Computed values

CsAgIn$_2$I$_8$ (space group P$\bar{3}$, no. 147) by r2SCAN+rVV10 → volume per atom 41.8 A^3/atom
Cu$_2$CdSnSeTe$_3$ (space group Cm, no. 8), under uniaxial strain of -1.5% in the [010] direction by HISS → volume per atom 28.5 A^3/atom
CuNbTe$_2$ (space group P6$_3$mc, no. 186) by rev-vdW-DF2 → volume per atom 23.2 A^3/atom
Co32IrB31 (space group Cm) by r²SCAN → volume per atom 7.8 A^3/atom
Ge2Te3 (space group P-31m) by r2SCAN+rVV10 → volume per atom 29.5 A^3/atom
CsRu(PO$_4$)$_2$ (space group R$\bar{3}$, no. 148) by r²SCAN → volume per atom 15.5 A^3/atom
La$_3$Pt$_3$Ge (space group C2/m, no. 12) by r²SCAN → volume per atom 24.0 A^3/atom
PtSb$_2$S$_4$ (space group P$\bar{3}$m1, no. 164) by r2SCAN+rVV10 → volume per atom 21.7 A^3/atom
Ru$_2$C (space group Pnnm, no. 58) by r2SCAN+SOC → volume per atom 11.3 A^3/atom
InAl2GaAsBi3 (space group Pm), at 3 GPa by GGA-PBEsol → volume per atom 29.1 A^3/atom
WIr5Pd2 (space group Fmmm) by GGA-PBEsol → volume per atom 14.3 A^3/atom
V$_4$AlSnC$_2$ (space group P$\bar{6}$m2, no. 187) by r²SCAN → volume per atom 12.6 A^3/atom
Sr$_2$HoNbO$_6$ (space group Fm$\bar{3}$m, no. 225) by r²SCAN → volume per atom 14.4 A^3/atom
β-Cr2N (space group P-31m) by r²SCAN → volume per atom 9.5 A^3/atom; vs experiment: volume 9.97 Å³/atom (diffraction)
Li$_3$MnRhO$_6$ (space group C2, no. 5) by r2SCAN+U → volume per atom 9.5 A^3/atom
Na2PdBr6 (space group R-3) by PET-MAD-S 1.6+D3(BJ) (machine-learned potential) → volume per atom 26.8 A^3/atom